| Formula | Space group | System | Functional | Remark | Result | experiment |
|---|---|---|---|---|---|---|
| Ba3CeNi2O9 | P63/mmc | - | hybrid DFT (HSE06) | - | volume 14 Å³/atom | - |
| ZnSe(100)/Sr$_3$P$_4$(110) junction | - | - | r2SCAN+rVV10 with HSE06 band edges | - | valence offset (film less substrate) -0.0864 eV; conduction offset (film less substrate) 0.754 eV | - |
| Zr5Si2P2 | Cmce | - | DFT (r2SCAN) | - | bulk modulus 144 GPa | - |
| Am$_2$Pd$_2$Zn | Immm, orthorhombic | - | DFT (r2SCAN) | - | permittivity at 633 nm (ε1) -3.4; permittivity at 633 nm (ε2) 16 | - |
| CaSi2O5 | P-1 | at 600 K | DFT (r2SCAN) | - | lattice thermal conductivity 3.9 W/(m K); isotopically pure lattice thermal conductivity 3.9 W/(m K); lattice thermal conductivity in 100 nm grains 3.4 W/(m K); lattice thermal diffusivity 1.1 mm²/s; isochoric heat capacity 3.48 MJ/(m³ K); heat capacity weighted anharmonic linewidth percent of frequency 2.9 | - |
| Ti6VSb2 | P-62m | Pb substituting for Sb, 1 in 6 | DFT-PBEsol | - | density of states within about 0.4 eV of the Fermi level 1.030 states/eV per atom | - |
| CoFe$_6$Ni$_2$Si$_3$ | Imm2, orthorhombic | - | DFT-PBEsol | - | density of states within about 0.4 eV of the Fermi level 0.755 states/eV per atom; spin polarisation near the Fermi level -30.95 %; shear modulus (Hill average) 81.17 GPa; Young's modulus (Hill average) 217.2 GPa; highest zone-centre vibration of the computed cell 348.6 cm⁻¹; largest spin moment on one atom 2.579 μB | - |
| Ca$_2$MgO$_3$ | P$\bar{3}$m1, trigonal | lithium substitutional on calcium, in the growth that favours it most | r2SCAN with HSE06 band edges | further charges may be stable | formation energy with Fermi level in mid gap -0.68 eV | - |
| GaMoO$_6$Zr | P4$_2$nm, tetragonal | - | r2SCAN+U | - | rms displacement along one axis at 298 K (Ga) 0.068 Å; rms displacement along one axis at 298 K (Zr) 0.075 Å; rms displacement along one axis at 298 K (Mo) 0.060 Å; rms displacement along one axis at 298 K (O) 0.075 Å | - |
| VRhPt2 | P4/mmm | - | DFT (r2SCAN) | - | bulk modulus 255 GPa | - |
| Na6OBr4 | R-3c | - | DFT (r2SCAN) | - | quadrupole coupling size (O) 0.907 MHz; highest NQR line (O) 0.272 MHz | - |
| La$_4$Se$_5$Sr | C2/m, monoclinic | - | r2SCAN+rVV10 | - | permittivity at 633 nm (ε1) 0.32; permittivity at 633 nm (ε2) 2.5 | - |
| CaHf$_2$MgO$_6$ | Imm2, orthorhombic | - | DFT-PBEsol | - | lowest optical phonon at the zone centre (negative if imaginary) 87.04 cm⁻¹; mean electronic relative permittivity 4.426; long-wavelength refractive index (mean over directions) 2.104 | - |
| GeO$_6$TaY | P312, trigonal | -3% biaxial strain in the (0001) plane | N12 | - | volume 12 Å³/atom | - |
| Bi$_2$GeS$_4$ | R$\bar{3}$m, rhombohedral | vacant sulfur site, site 6c at 0 0 0.13 | r2SCAN+rVV10 with HSE06 band edges | further charges may be stable; By its imaginary polar vibration the perfect crystal would distort at 0 K, and these numbers are for the undistorted form | transition level above valence band (+2/0) 1.07 eV; transition level below conduction band (+2/0) 0.15 eV | - |
| CuSTl | P4/nmm, tetragonal | atomically thin sheet, 1 layer | rVV10 | - | surface electron affinity 2.8 eV | - |
| AlRh$_9$V$_2$ | P4/mmm, tetragonal | - | DFT (r2SCAN) | - | plasma frequency 4.76 eV; rms Fermi velocity 4.33 ×10⁵ m/s; resistivity times mean free path 10.0 ×10⁻¹⁶ Ω m²; lowest plasma frequency 3.79 eV; highest plasma frequency 5.18 eV; resistivity times mean free path along best axis 8.49 ×10⁻¹⁶ Ω m² | - |
| AuCoF$_6$ | P$\bar{1}$, triclinic | (010) facet, top layer F, then F and F, from the bulk band edges | hybrid DFT (HSE06) | - | surface ionization energy 10.3 eV | - |
| AlPtSr$_2$ | R3m, rhombohedral | +1% uniaxial strain along [11-20] | HISS | - | theoretical band gap 0.0 eV | - |
| C$_{12}$H$_7$CeN$_2$O$_7$ | Cc, monoclinic | - | hybrid DFT (HSE06) | - | theoretical least direct gap 2.28 eV | - |
| RuCoPbO6 | P312 | at 4 GPa | DFT-PBEsol | doubtful; without LO-TO splitting | highest zone-center phonon 665 cm-1 | - |
| BiTaO4 | I41/a | - | MACE-MPA-0+D3(BJ) (machine-learned potential) | - | volume 13 Å³/atom | BiTaO4 (Pnna): volume = 13.72 Å³/atom (diffraction) |
| BaCuFeO$_5$Y | P4mm, tetragonal | at 600 K | r2SCAN+U | - | frequency below which heat is carried in 100 nm grains (50%) 94 cm-1; frequency below which heat is carried in 100 nm grains (90%) 407 cm-1 | - |
| Cu$_3$VSe$_4$(100)/BeSe(100) junction | - | - | r2SCAN+rVV10 with HSE06 band edges | - | valence offset (film less substrate) -0.29 eV; conduction offset (film less substrate) -1.93 eV | - |
| Ge$_4$NbNi$_2$Zr | P4mm, tetragonal | - | DFT (r2SCAN) | - | magnetisation 0.13 T; spin polarisation at Fermi level -8 % | - |
| AlS | C2/m, monoclinic | - | r2SCAN+rVV10 | - | hole mass (at 14° from a) 0.20 m_e; hole mass (along b) 3.2 m_e; hole mass (at 14° from the normal to the ab plane) 4.6 m_e | - |
| HgAlSF | P3m1 | - | r2SCAN+D3(BJ) | - | volume 23 Å³/atom | - |
| Cs$_2$F$_5$NaOU | I4mm, tetragonal | - | r2SCAN+U | - | energy above hull 43 meV/atom; density 5.48 g/cm³ | - |
| BeCu$_2$S$_3$SeSi | Pc, monoclinic | - | hybrid DFT (HSE06) | - | formation energy -0.7 eV/atom | - |
| Ca$_2$S$_4$Zr | Pbam, orthorhombic | at 300 K | DFT (r2SCAN) | - | lattice thermal conductivity within one 100 nm grain (a) 1.7 W/(m K); lattice thermal conductivity within one 100 nm grain (b) 1.2 W/(m K); lattice thermal conductivity within one 100 nm grain (c) 3.1 W/(m K) | - |
| As$_2$Mn$_2$Zn | P$\bar{3}$m1, trigonal | - | r2SCANh | - | formation energy -0.4 eV/atom | - |
| Cd$_2$S$_3$SeSn$_2$ | Cm, monoclinic | on the lattice of Sn2Pb2S3Se | DFT-PBEsol | - | lowest optical phonon at the zone centre (negative if imaginary) -25.62 cm⁻¹ | - |